Computed values

## tetragonal intermetallic Ti2MoGa (space group P4/mmm)
DFT-PBEsol results
formation energy per atom: -0.4 eV/atom

## monoclinic K2ThCu2S4 (potassium thorium copper sulfide) (space group C2/m)
DFT-r2SCAN results
calculated E_g^dir: 1.296 eV
lab value: optical gap = 2.17 eV (at an unstated temperature, by optical spectroscopy)

## Zn2SiO4-III (space group Pnma), (011) surface, ending in O over Zn, O and ZnO
DFT-r2SCAN results
filled surface-state position with respect to the VB maximum: 0.24 eV
tensile surface stress τ averaged over in-plane directions: -0.6 N/m

## monoclinic Sr2ZnWO6, H_i, in the growth that favours it most
r2SCAN with HSE06 band edges results
remark: The perfect crystal gains by a distortion that a defect or a carrier set off in another calculation, so it is probably unstable at 0 K, and these numbers are for the undistorted form
formation energy with the Fermi level at midgap: 0.61 eV

## rock-salt CaS (space group Fm-3m)
DFT-r2SCAN results
total magnetic moment per atom: 0.0 μB/atom

## monoclinic Np2H2BrCl3 (space group Pm)
r2SCAN+rVV10 results
Np-projected spin moment magnitude from a calculation with spin-orbit coupling: 3.17 μ_B

## cubic Ba2ZnTeO6(100) slab (space group Fm-3m), ZnTeO4 termination above O, from the bulk band edges
DFT-HSE06 results
surface EA: 4.8 eV

## HfSSe/HfSeS vdW heterojunction
r2SCAN+rVV10 with HSE06 band edges results
remark: this method failed a lab check: barrier for holes
valence-band offset (HfSeS minus HfSSe): 0.0633 eV

## tetragonal SnRuSbO6 (space group P42nm)
DFT-HSE06 results
calculated band gap: 1.6 eV

## orthorhombic Nb2NiSeS4 (space group Cmcm)
r2SCAN+rVV10 results
real part of the dielectric function at 633 nm: 4.3
imaginary part of the dielectric function at 633 nm: 14

## monoclinic Cu6Zn3Sn3Se4S8 (space group Cm), V_Se, site 2a at 0.55 0 0.08, in the growth that favours it most
r2SCAN with HSE06 band edges results
remark: further charges may be stable
E_form at the VBM (q = 0): 1.10 eV

## Mg2Sn2AsP3 (space group C2), at 300 K
r2SCAN+rVV10 results
lattice thermal conductivity along the a axis within a single 100 nm grain: 5.7 W/(m·K)
lattice thermal conductivity κ_L of an individual 100 nm crystallite along the b axis: 5.1 W/(m·K)
lattice thermal conductivity κ_L of an individual 100 nm crystallite along the c axis: 5.2 W/(m·K)

## Rb5AgAs2 (space group R-3m), (11-20) surface, 8.9 Å film
DFT-HSE06 results
calculated band gap: 0.3 eV

## MnCu4 (space group I4/m)
DFT-r2SCAN results
average QTAIM atomic volume of Mn: 11.1 Å^3
average QTAIM atomic volume of Cu: 12.3 Å^3

## tetragonal intermetallic Hg4Cu (space group I4/mmm)
DFT-r2SCAN results
volume: 22 A^3/atom

## monoclinic intermetallic Ag5Au2Zn4 (space group C2/m)
DFT-r2SCAN results
average QTAIM atomic volume of Ag: 17.0 Å^3
average QTAIM atomic volume of Au: 20.2 Å^3
average QTAIM atomic volume of Zn: 12.9 Å^3